crystal, space group, system, expt., functional, remark, result
GaFe₅Hf₆, Immm, -, -, r2SCAN, -, 4p-projected electron count per Ga site in the occupied bands 2.6; occupied Ga 4p band center relative to the Fermi level -2.92 eV
RbMo2PoO8, C2/c, -, -, r2SCAN, -, volume 13.5 A^3/atom
AlGaN₂(000-1) contacted by NbPt₂, -, -, -, r2SCAN with HSE06 band edges, this method failed its lab check, n-type Schottky barrier height 2.07 eV; p-type Schottky barrier height 2.12 eV
AlAg₂Mg, Fm-3m, -, -, r2SCAN, -, bulk elastic modulus 92 GPa
PuAgRbCl₆, P-31c, -, -, r2SCAN+rVV10, -, nearest-neighbour bond length d(Pu–Cl) 2.61 Å; nearest-neighbour bond length d(Ag–Cl) 2.73 Å; nearest-neighbour bond length d(Rb–Cl) 3.23 Å
CuNi₂Hf, P4/mmm, -, -, MACE-MPA-0 (machine-learned potential), without LO-TO splitting, highest optical phonon frequency at Γ 191 cm^-1
lanthanum stannate, Fd-3m, -, "bulk modulus = 190 GPa (polycrystal, ultrasonic resonance)", r2SCAN, -, bulk elastic modulus 173 GPa
calcium metasilicate, C2/c, -, "bulk modulus = 86 GPa (single crystal, single-crystal X-ray diffraction in a diamond-anvil cell to 9.94 GPa)", r2SCAN, -, bulk elastic modulus 80 GPa
WLuSr₂O₆, C2/m, -, -, r2SCAN+U shifted to the HSE06 gap, -, refractive index n at 14° from [100] (λ = 589 nm) 2.19; refractive index at 589 nm in a direction 17° from the b axis 2.22; refractive index at 589 nm nearly normal to the ab plane 2.24
Ta₂NiTe₂O₁₀, P-1, -, -, r2SCAN+U, -, elastic stiffness C11 162 GPa; elastic stiffness C12 34.6 GPa; elastic stiffness C13 33.8 GPa; elastic stiffness C22 163 GPa; elastic stiffness C23 19.6 GPa; elastic stiffness C33 194 GPa
Cd₂TeO₅, C2/c, (100) face, -, r2SCAN, -, E_vac − E_VBM 5.82 eV
TcSbO₂F₈, P2₁/c, -, -, r2SCAN+rVV10, -, Tc-site V_zz -11.4 ×10²¹ V/m²; (V_xx − V_yy)/V_zz at the Tc site 0.84; Tc NQCC (absolute value) 35.5 MHz; highest-frequency Tc NQR line 5.56 MHz; Sb-site V_zz 18.8 ×10²¹ V/m²; (V_xx − V_yy)/V_zz at the Sb site 0.03